Computed values

compound, space group, system, theory, result, measured
ilmenite-type SnMnO₃, -, -, PBEsol, largest local spin magnetic moment μ_spin 4.407 μB, -
rock salt YAs, -, (001) plane strained biaxially by -1.5%, PBE, mean atomic volume 24.1 Å^3/atom, unstrained YAs (Fm-3m): volume 24.21 Å³/atom (diffraction)
ordered TlCl₀.₅Br₀.₅, No. 166, -, HSE06@PBE, calculated minimum direct band gap 2.637 eV, -
half-Heusler NiMgSb, -, -, PBE, mass per unit volume 6.02 g/cm^3; formation energy ΔE_cp relative to the most competing phases -105 meV/atom; cohesive energy E_c 3.39 eV/atom; DOS at E_F 0.50 per eV per atom, -